Simulation summary

Ta7W (space group Im-3m) was studied in PET-OMAD-S (machine-learned potential), where its mean linear thermal expansion coefficient at 300 K equals 8.230 10⁻⁶/K, its mean Grüneisen parameter at 300 K equals 1.985, its heat capacity at constant pressure at 300 K equals 197.28 J/(mol K) and its entropy at 298.15 K equals 340.56 J/(mol K).

Within DFT (PBEsol), chromium (Cr) (space group Im-3m) (at 6 GPa) is found to have a mean linear thermal expansion coefficient at 300 K of 5.657 10⁻⁶/K, a mean Grüneisen parameter at 300 K of 1.560, a heat capacity at constant pressure at 300 K of 22.31 J/(mol K) and an entropy at 298.15 K of 21.38 J/(mol K). Measurements on Cr (Im-3m) at ambient pressure find a linear thermal expansion coefficient of 6.2 10⁻⁶/K (273 to 373 K), a Grüneisen parameter of 0.9 and a standard entropy of 23.77 J/(mol K). Measurements on Cr (bcc, Im-3m) at ambient pressure find a heat capacity of 23.3 J/(mol K) (298 K).

CuPt (space group P4/mmm) was studied in DFT (PBEsol), where its mean linear thermal expansion coefficient at 300 K equals 10.21 10⁻⁶/K, its mean Grüneisen parameter at 300 K equals 2.245, its heat capacity at constant pressure at 300 K equals 49.82 J/(mol K) and its entropy at 298.15 K equals 73.42 J/(mol K).

barium (Ba) (space group Im-3m) was studied in PET-OMAD-S (machine-learned potential), where its mean linear thermal expansion coefficient at 300 K equals 36.79 10⁻⁶/K, its mean Grüneisen parameter at 300 K equals 1.072, its heat capacity at constant pressure at 300 K equals 25.69 J/(mol K) and its entropy at 298.15 K equals 63.05 J/(mol K). In the lab, it shows a linear thermal expansion coefficient of 19 10⁻⁶/K (bcc, 293 K), a Grüneisen parameter of 0.86 (bcc), a heat capacity of 28.1 J/(mol K) (298 K) and a standard entropy of 62.5 J/(mol K) (298.15 K, evaluated compilation).

Ta (space group Im-3m) was studied in DFT (PBEsol), where its mean linear thermal expansion coefficient at 300 K equals 6.552 10⁻⁶/K, its mean Grüneisen parameter at 300 K equals 1.714, its heat capacity at constant pressure at 300 K equals 25.42 J/(mol K) and its entropy at 298.15 K equals 41.24 J/(mol K). In the lab, it shows a linear thermal expansion coefficient of 6.3 10⁻⁶/K (298 K, CRC Handbook value), a Grüneisen parameter of 1.7 (bcc), a heat capacity of 25.3 J/(mol K) (bcc, 298 K) and a standard entropy of 41.5 J/(mol K) (298.15 K, evaluated compilation).

Within DFT (PBEsol), rock-salt ScN (space group Fm-3m) (at 3 GPa) is found to have a mean linear thermal expansion coefficient at 300 K of 7.008 10⁻⁶/K, a mean Grüneisen parameter at 300 K of 1.695, a heat capacity at constant pressure at 300 K of 37.70 J/(mol K) and an entropy at 298.15 K of 29.04 J/(mol K). Experiment gives ScN (Fm-3m) at ambient pressure a heat capacity of 37 J/(mol K). Experiment gives ScN (cubic, Fm-3m) at ambient pressure a standard entropy of 29.7 J/(mol K) (298 K). Experiment gives ScN (face-centred cubic, Fm-3m) at ambient pressure a linear thermal expansion coefficient of 8.4 10⁻⁶/K (293 to 1343 K).

Within PET-OMAD-S (machine-learned potential), Hf3ZrN4 (space group Pm-3m) is found to have a mean linear thermal expansion coefficient at 300 K of 5.855 10⁻⁶/K, a mean Grüneisen parameter at 300 K of 1.631, a heat capacity at constant pressure at 300 K of 157.92 J/(mol K) and an entropy at 298.15 K of 172.16 J/(mol K).

CaPd2P2 (space group Fmmm) was studied in PET-OMAD-S (machine-learned potential), where its mean linear thermal expansion coefficient at 300 K equals 14.75 10⁻⁶/K, its mean Grüneisen parameter at 300 K equals 2.236, its heat capacity at constant pressure at 300 K equals 118.10 J/(mol K) and its entropy at 298.15 K equals 156.25 J/(mol K).

Within DFT (PBE), NaCl-type strontium oxide (SrO) is found to have a mean linear thermal expansion coefficient at 300 K of 14.30 10⁻⁶/K, a mean Grüneisen parameter at 300 K of 1.700, a heat capacity at constant pressure at 300 K of 46.24 J/(mol K) and an entropy at 298.15 K of 56.74 J/(mol K). As measured, it has a linear thermal expansion coefficient of 13.72 10⁻⁶/K (rock salt, 293 to 593 K, X-ray diffraction), a Grüneisen parameter of 1.68 (NaCl structure, from thermal data), a heat capacity of 45.4 J/(mol K) (300 K) and a standard entropy of 54.4 J/(mol K) (298.15 K, evaluated compilation).

delafossite copper gallium oxide (CuGaO2) was studied in DFT (PBEsol), where its mean linear thermal expansion coefficient at 300 K equals 6.660 10⁻⁶/K, its mean Grüneisen parameter at 300 K equals 1.068, its heat capacity at constant pressure at 300 K equals 78.20 J/(mol K) and its entropy at 298.15 K equals 83.52 J/(mol K). Experiment gives it a standard entropy of 83.3 J/(mol K) (298 K).

Within PET-OMAD-S (machine-learned potential), lithium hydride (LiH) (space group Fm-3m) (remark: doubtful) is found to have a mean linear thermal expansion coefficient at 300 K of 11.06 10⁻⁶/K, a mean Grüneisen parameter at 300 K of 0.445, a heat capacity at constant pressure at 300 K of 27.58 J/(mol K) and an entropy at 298.15 K of 18.636 J/(mol K). Measurements on it find a linear thermal expansion coefficient of 47.5 10⁻⁶/K (polycrystal, 300 to 644 K, mean, pressed rods, dilatometry), a heat capacity of 27.9 J/(mol K) (298.15 K) and a standard entropy of 20.01 J/(mol K) (298 K).

Within PET-OMAD-S (machine-learned potential), rock-salt silver chloride (AgCl) (space group Fm-3m) (at 4 GPa) is found to have a mean linear thermal expansion coefficient at 300 K of 13.57 10⁻⁶/K, a mean Grüneisen parameter at 300 K of 1.430, a heat capacity at constant pressure at 300 K of 49.16 J/(mol K) and an entropy at 298.15 K of 90.84 J/(mol K). When AgCl (Fm-3m) at ambient pressure is measured, the linear thermal expansion coefficient is 30 10⁻⁶/K (293 to 333 K), the Grüneisen parameter is 2.12 (derived from expansion, compressibility and heat capacity) and the heat capacity is 50.79 J/(mol K) (298 K). When AgCl (cubic, Fm-3m) at ambient pressure is measured, the standard entropy is 96 J/(mol K) (298 K).

rhodium (Rh) was studied in DFT (PBEsol), where its mean linear thermal expansion coefficient at 300 K equals 7.651 10⁻⁶/K, its mean Grüneisen parameter at 300 K equals 2.286, its heat capacity at constant pressure at 300 K equals 24.70 J/(mol K) and its entropy at 298.15 K equals 30.83 J/(mol K). When it is measured, the linear thermal expansion coefficient is 8.3 10⁻⁶/K (fcc, 293 to 373 K), the Grüneisen parameter is 2.26, the heat capacity is 25 J/(mol K) (298.15 K, evaluated compilation) and the standard entropy is 7.542 cal/(mol K) (298.15 K).

Within DFT (PBEsol), CsK3H4 (space group Pm-3m) (remark: doubtful) is found to have a mean linear thermal expansion coefficient at 300 K of 41.98 10⁻⁶/K, a mean Grüneisen parameter at 300 K of 1.255, a heat capacity at constant pressure at 300 K of 166.40 J/(mol K) and an entropy at 298.15 K of 239.44 J/(mol K).

Within DFT (PBEsol), beta-tin telluride (SnTe) is found to have a mean linear thermal expansion coefficient at 300 K of 18.33 10⁻⁶/K, a mean Grüneisen parameter at 300 K of 1.999, a heat capacity at constant pressure at 300 K of 50.82 J/(mol K) and an entropy at 298.15 K of 99.38 J/(mol K). In experiments on it, the linear thermal expansion coefficient is 21 10⁻⁶/K (cubic, 270 K), the heat capacity is 12 cal/(mol K) (NaCl type, 300 K) and the standard entropy is 98.7 J/(mol K) (298 K).

alpha-tin (Sn) (space group Fd-3m) was studied in DFT (PBEsol), where its mean linear thermal expansion coefficient at 300 K equals 5.508 10⁻⁶/K, its mean Grüneisen parameter at 300 K equals 0.601, its heat capacity at constant pressure at 300 K equals 24.26 J/(mol K) and its entropy at 298.15 K equals 44.03 J/(mol K). When it is measured, the linear thermal expansion coefficient is 4.7 10⁻⁶/K (295 K, X-ray powder diffraction), the heat capacity is 6.16 cal/(mol K) (α (grey tin)) and the standard entropy is 10.7 cal/(mol K) (grey, 298 K). When Sn (I41/amd) is measured, the Grüneisen parameter is 2.03 (at normal volume (V/V0 = 1)).